Calculated properties

| Compound | Space group | Case | measured | Method | Remark | Result |
|---|---|---|---|---|---|---|
| Ni3P2Se8 | P-3m1 | - | - | r2SCAN+rVV10 | - | S_vib(50 K) 68 J/(mol K); S_vib(100 K) 170 J/(mol K); S_vib(200 K) 332 J/(mol K); S_vib(298 K) 445 J/(mol K); S_vib(600 K) 660 J/(mol K); S_vib(1000 K) 823 J/(mol K) |
| Pd6AgBi2 | C2/m | - | - | r²SCAN | - | E_hull 16 meV per atom; cohesive energy 3.76 eV/atom; density of states at the Fermi level 0.39 per eV per atom; unenhanced Sommerfeld coefficient γ 8.19 mJ/(mol K²); ρ_calc 12.35 g/cc; SOC-corrected formation energy -0.152 eV/atom |
| LaMg2InSn | I4mm | - | - | r²SCAN | - | E_hull 26 meV per atom; cohesive energy 3.10 eV/atom; density of states at the Fermi level 0.63 per eV per atom; unenhanced Sommerfeld coefficient γ 7.40 mJ/(mol K²); ρ_calc 5.25 g/cc; SOC-corrected formation energy -0.505 eV/atom |
| V4Rh | C2/m | - | - | PBEsol+DMFT at 600 K with a fixed double counting | - | minimum of the magnetic-ion character at the VBM and at the CBM (DMFT, 0 if gapless or if the gap is set by a wide band) 0.00 %; electronic heat capacity coefficient by DMFT 11.0 mJ/(mol K²) |
| RuO(NO3)2 | P4bm | - | - | PET-OMat, harmonic, at constant volume, on a structure that the potential relaxed and DFT didn't | - | lattice specific heat C_v at 298 K (harmonic phonons, ML potential) 154 J/(mol K) |
| ZrRu2In | Cmmm | - | - | PBEsol+DMFT | - | Sommerfeld parameter γ 6.604 mJ/(mol K²) |
| Ta2NbBe9 | R-3m | - | - | r²SCAN | - | E_hull 0.0 meV per atom; cohesive energy 4.98 eV/atom; density of states at the Fermi level 0.25 per eV per atom; unenhanced Sommerfeld coefficient γ 7.1 mJ/(mol K²); ρ_calc 7.11 g/cc; SOC-corrected formation energy -0.275 eV/atom |
| MgZnSe2 | Pmn2_1 | - | - | r2SCAN+rVV10 | - | S_vib(50 K) 18.4 J/(mol K); S_vib(100 K) 49.6 J/(mol K); S_vib(200 K) 101.6 J/(mol K); S_vib(298 K) 137.2 J/(mol K); S_vib(600 K) 204.4 J/(mol K); S_vib(1000 K) 254.8 J/(mol K) |
| Sr4CuFe3O12 | Im-3m | - | - | r2SCAN+U | - | E_hull 41 meV per atom; density of states at the Fermi level 0.33 per eV per atom; unenhanced Sommerfeld coefficient γ 15.6 mJ/(mol K²); ρ_calc 5.64 g/cc |
| WC-type MoP | - | - | Sommerfeld coefficient = 2.38 mJ/(mol K²) (from the heat capacity, on a single crystal) | PBEsol+DMFT | - | Sommerfeld parameter γ 2.000 mJ/(mol K²) |
| SiS2-type BeCl2 | - | - | standard entropy = 82.7 J/(mol K) (orthorhombic, 298 K) | r2SCAN+rVV10 | - | S_vib(50 K) 10.8 J/(mol K); S_vib(100 K) 27.9 J/(mol K); S_vib(200 K) 57.0 J/(mol K); S_vib(298 K) 79.5 J/(mol K); S_vib(600 K) 126.3 J/(mol K); S_vib(1000 K) 162.9 J/(mol K) |
| SrNi2PH | Cmcm | - | - | r²SCAN | - | E_hull 25 meV per atom; cohesive energy 4.03 eV/atom; density of states at the Fermi level 0.30 per eV per atom; unenhanced Sommerfeld coefficient γ 3.60 mJ/(mol K²); ρ_calc 5.93 g/cc |
| CoIrPt2Cu2 | Cm | (2+2) SL | - | PBEsol+DMFT | - | Sommerfeld parameter γ 57.336 mJ/(mol K²) |
| Mo3Co4Sn2 | P-3m1 | sheared by +2.25% between the [1-100] and [0001] axes | - | PBEsol+DMFT | - | Sommerfeld parameter γ 102.24 mJ/(mol K²) |
| Rh8Zn | I4/mmm | - | - | r²SCAN | - | E_hull 58 meV per atom; cohesive energy 5.04 eV/atom; density of states at the Fermi level 1.25 per eV per atom; unenhanced Sommerfeld coefficient γ 26.46 mJ/(mol K²); ρ_calc 11.9 g/cc |
| In2CrTe4 | P-3m1 | - | - | r2SCAN+rVV10 | - | isochoric molar heat capacity at 50 K 88.2 J/(mol K); isochoric molar heat capacity at 100 K 138.6 J/(mol K); isochoric molar heat capacity at 200 K 163.8 J/(mol K); isochoric molar heat capacity at 298 K 169.4 J/(mol K); isochoric molar heat capacity at 600 K 173.6 J/(mol K); isochoric molar heat capacity at 1000 K 174.3 J/(mol K) |
| Cu2HgSnTe3S | Cm | - | - | r2SCAN, harmonic | - | S_vib(298 K, r2SCAN) 345.6 J/(mol K); frequency of the top phonon branch at Γ at the r2SCAN level, ignoring LO-TO splitting 289 1/cm; frequency of the leading phonon instability in r²SCAN (negative, 0 if no mode is unstable) 0 1/cm; r2SCAN wavenumber of the lowest Γ-point optical phonon (negative when imaginary) 35 1/cm; centre of gravity of the r²SCAN vibrational density of states 123 1/cm; zero-point energy E_ZP from r2SCAN phonons 22.9 meV per atom |
| amorphous Ge30As21Se49 | - | - | - | r2SCAN+rVV10 | a learned potential made the glass | vibrational entropy (300 K) 4.71 k_B per atom; energy of zero-point motion 28.1 meV per atom |
| La8IrPt2C | P2/m | - | - | r²SCAN | - | E_hull 84 meV per atom; cohesive energy 5.40 eV/atom; density of states at the Fermi level 0.96 per eV per atom; unenhanced Sommerfeld coefficient γ 27.1 mJ/(mol K²); ρ_calc 7.27 g/cc; SOC-corrected formation energy -0.593 eV/atom |
| Sc9Mo11Ge4Si12 | Pm | element: Ge | - | r2SCAN, harmonic, at constant volume | - | molar heat capacity at constant volume at 298 K (harmonic, r²SCAN) 788 J/(mol K) |
| SmAuAl | Pnma | - | - | r²SCAN | 4f levels left out | E_hull 0.0 meV per atom; density of states at the Fermi level 0.58 per eV per atom; unenhanced Sommerfeld coefficient γ 4.11 mJ/(mol K²); ρ_calc 9.61 g/cc; SOC-corrected formation energy -0.858 eV/atom |
| VTe2 | P-6m2 | -1% biaxial strain parallel to (0001) | - | PBEsol+DMFT | - | Sommerfeld parameter γ 20.307 mJ/(mol K²) |
| Zr4RhCu | Cmmm | - | - | PBEsol+DMFT | - | Sommerfeld parameter γ 7.284 mJ/(mol K²) |
| Fe | Cmcm | - | Fe (Im-3m): cohesive energy = 4.28 eV per atom, density = 7870 kg/m³, or 7.87 g/cm³ (at STP); Fe (phase not stated): Sommerfeld coefficient = 5 mJ/(mol K²) (1 to 20 K) | r²SCAN | - | E_hull 115 meV per atom; cohesive energy 4.55 eV/atom; density of states at the Fermi level 0.75 per eV per atom; unenhanced Sommerfeld coefficient γ 1.78 mJ/(mol K²); ρ_calc 7.63 g/cc |
| WTcIr2 | Cmcm | - | - | r²SCAN | - | E_hull 0.0 meV per atom; cohesive energy 7.50 eV/atom; density of states at the Fermi level 0.49 per eV per atom; unenhanced Sommerfeld coefficient γ 4.64 mJ/(mol K²); ρ_calc 19.14 g/cc; SOC-corrected formation energy -0.373 eV/atom |
| Mg3Au2Sn | P4/mmm | - | - | r²SCAN | - | E_hull 56 meV per atom; cohesive energy 2.98 eV/atom; density of states at the Fermi level 0.30 per eV per atom; unenhanced Sommerfeld coefficient γ 4.20 mJ/(mol K²); ρ_calc 8.30 g/cc; SOC-corrected formation energy -0.444 eV/atom |
| La3FeAl3Si2 | P-62m | - | - | PBEsol+DMFT | - | Sommerfeld parameter γ 17.316 mJ/(mol K²) |
| Fe7Zn | I4/mmm | - | - | r²SCAN | - | E_hull 18 meV per atom; cohesive energy 4.25 eV/atom; density of states at the Fermi level 0.64 per eV per atom; unenhanced Sommerfeld coefficient γ 12.00 mJ/(mol K²); ρ_calc 7.97 g/cc |
| Ca2MgRh4P3 | P-4m2 | - | - | r²SCAN | - | E_hull 52 meV per atom; cohesive energy 4.75 eV/atom; density of states at the Fermi level 0.36 per eV per atom; unenhanced Sommerfeld coefficient γ 8.6 mJ/(mol K²); ρ_calc 6.16 g/cc |
| Fe4Rh3Ir | Pmmm | - | - | r²SCAN | - | E_hull 11 meV per atom; cohesive energy 5.48 eV/atom; density of states at the Fermi level 0.82 per eV per atom; unenhanced Sommerfeld coefficient γ 15.44 mJ/(mol K²); ρ_calc 11.18 g/cc; SOC-corrected formation energy -0.212 eV/atom |
| Sc2Ru | I4/mcm | - | - | r2SCAN+DMFT at 600 K with a fixed double counting | - | minimum of the magnetic-ion character at the VBM and at the CBM (DMFT, 0 if gapless or if the gap is set by a wide band) 0.00 %; electronic heat capacity coefficient by DMFT 4.17 mJ/(mol K²) |
| SrPdSb | I41md | - | - | r2SCAN+rVV10 | - | E_hull 0.0 meV per atom; cohesive energy 4.06 eV/atom; density of states at the Fermi level 0.37 per eV per atom; unenhanced Sommerfeld coefficient γ 2.64 mJ/(mol K²); ρ_calc 6.54 g/cc; SOC-corrected formation energy -1.000 eV/atom |